- PrB6 (Pm-3m, Z = 1, diffraction): volume of the conventional unit cell (measured) 69.99 Å³, or 10.00 Å³ per atom
- Pd (Fm-3m, 4 atoms per cell, diffraction): volume of the conventional unit cell (measured) 59 Å³, or 14.75 Å³ per atom
- RbCeS2 (R-3m, hexagonal axes, 12 atoms per cell, Guinier powder diffraction): volume of the conventional unit cell (measured) 356 Å³, or 29.66 Å³ per atom
- Al3Nb (I4/mmm, Z = 2, diffraction): volume of the conventional unit cell (measured) 127.2 Å³, or 15.89 Å³ per atom
- CsPbBr3 (orthorhombic perovskite, Pnma, 20 atoms per cell, 300 K, Pbnm setting, powder XRD): volume of the conventional unit cell (measured) 796.7 Å³, or 39.83 Å³ per atom
- NiIn (β, CsCl type (B2), Pm-3m, 2 atoms per cell, 50 at.% In): volume of the conventional unit cell (measured) 29.5 Å³, or 14.75 Å³ per atom
- CaCO3 (R-3c, hexagonal axes, Z = 6, diffraction): volume of the conventional unit cell (measured) 368.2 Å³, or 12.27 Å³ per atom
- Sm3SbO3 (C2/m, 28 atoms per cell, 293 K, diffraction): volume of the conventional unit cell (measured) 552.6 Å³, or 19.74 Å³ per atom